First-principles data

[DFT (r2SCAN)] K2Zn3RuF12 (R-3m): heat of formation = -2.52 eV atom⁻¹
[DFT (LDA)] MgCdTe2 (Amm2) (remark: doubtful: it includes the strain energy of another functional's geometry): heat of formation = -0.51 eV atom⁻¹
[r2SCAN+U+rVV10] Cs2MgMnCl6 (Fm-3m): energy separation to the next valence band of the same spin = 0.16 eV
[r2SCAN+rVV10] PdAu2F6 (P-1): E above hull = 50 meV per atom, E_coh = 3.07 eV atom⁻¹, mass density = 8.12 g/cm3, ΔEf with SOC = -1.149 eV atom⁻¹
[DFT (PBEsol)] Sn4ZnPbS2Te4 (Cm): harmonic mean of the directional hole effective masses = 0.331 mₑ, G_Hill = 13.26 GPa, Young's modulus (Voigt–Reuss–Hill average) = 34.04 GPa, Poisson's ratio (Voigt–Reuss–Hill average) = 0.284, longitudinal acoustic velocity (polycrystalline average) = 2.645 km s⁻¹
[r2SCAN+U] KNiIrF6 (Imma): E above hull = 61 meV per atom, mass density = 5.01 g/cm3, ΔEf with SOC = -2.174 eV atom⁻¹
[MACE-MPA-0 (machine-learned potential)] NbMo4Pt2Al (P-4m2): wavenumber of the lowest-lying optical phonon at the Brillouin zone centre (negative if imaginary) = 54.26 cm-1
[r2SCAN+rVV10 with HSE06 band edges] vertical ScOBr/PtO2 heterostructure of monolayers: conduction-band edge of ScOBr above that of PtO2 = 1.54 eV
[hybrid DFT (HSE06)] amorphous Hf2Si2O5N2, Ta on Hf's site, mean over sites (remark: this method missed its lab check in oxides; a learned potential made the glass): vertical defect level above Ev, charge state +1 to 0 = 4.19 eV, EC − Et, vertical transition +1 → 0 = 0.24 eV, vertical defect level above Ev, charge state 0 to +1 = 2.19 eV, EC − Et, vertical transition 0 → +1 = 2.19 eV, vertical defect level above Ev, charge state -1 to 0 = 1.91 eV, EC − Et, vertical transition -1 → 0 = 2.52 eV
[PET-MAD-S 1.6 (machine-learned potential)] Hf4BN3 (Pm-3m): cell volume per atom = 12.2 Å^3/atom
[r2SCAN+rVV10] Im-3m Ir3Ge7(110) on F-43m CdS(110) (remark: this method failed a lab check: work of separation): ideal work of separation = 1.19 J m⁻²
[DFT (r2SCAN)] Pd2Zn2In (P4/mbm): shortest Zn–Zn distance = 2.55 Å, NN Pd–Zn separation = 2.58 Å, NN Zn–In separation = 2.87 Å
[r2SCAN+SOC] NaTiPoTe (R-3m): net magnetization = 0.26 Bohr magnetons per atom
[DFT (r2SCAN)] MgPt2In2 (Pmmn): elastic constant C11 = 173 GPa, elastic constant C12 = 72.9 GPa, elastic constant C13 = 113 GPa, elastic constant C22 = 153 GPa, elastic constant C23 = 90.1 GPa, elastic constant C33 = 152 GPa
[DFT (r2SCAN)] Cu2HfTe2Se (C2/m): εs = 14.7
[r2SCAN+rVV10] Ir(111)/Pb-terminated PbTiO3(100) (tetragonal perovskite structure) interface: interface distance d_int = 2.32 Å
[r2SCAN+rVV10] Sr3Y3MgS8 (R-3m): ε2 at 3 eV excluding the intraband (Drude) term = 0.25, ε2 at 5 eV excluding the intraband (Drude) term = 4.6
[hybrid DFT (HSE06)] magnesium molybdate (MgMoO4) (I41/a): calculated band-gap energy = 3.91 eV; vs observed: MgMoO4 (C2/m): optical gap = 4.97 eV (the energy at which the edge's Urbach tails converge, from 100 to 500 K, by optical absorption, on a single crystal)
[DFT (r2SCAN)] CoSc9Al2Ta3Nb9O48 (P1): shear modulus = 75 GPa, elastic modulus (E) = 199 GPa
[r2SCAN+U+rVV10] FeHfBr6 (C2/c): Bader volume averaged over Fe sites = 11.8 Å3, Bader volume averaged over Hf sites = 12.4 Å3, Bader volume averaged over Br sites = 34.8 Å3
[DFT (r2SCAN)] YCuZn11 (C2/m): 450 nm reflectance = 65 %, 550 nm reflectance = 60 %, 633 nm reflectance = 62 %, 650 nm reflectance = 62 %
[DFT (r2SCAN)] Ca2Pd4Sb3 (Cmce): ε2 at 3 eV excluding the intraband (Drude) term = 9.9, ε2 at 5 eV excluding the intraband (Drude) term = 7.9
[r2SCAN+rVV10] vertical phosphorene/In2Se3-tet heterostructure of monolayers: interlayer binding energy = 15.02 meV/Å^2, vertical distance between the layers = 3.492 Å, interface dipole Δ = 0.054 eV
[DFT (r2SCAN)] La5NiZn4 (P4/mmm): lanthanum 5d occupation number per atom = 2.6, centroid of the occupied La 5d PDOS (EF = 0) = -1.66 eV, lanthanum 4f occupation number per atom = 0.2, centroid of the occupied La 4f PDOS (EF = 0) = -1.03 eV, nickel 3d occupation number per atom = 8.8, centroid of the occupied Ni 3d PDOS (EF = 0) = -1.63 eV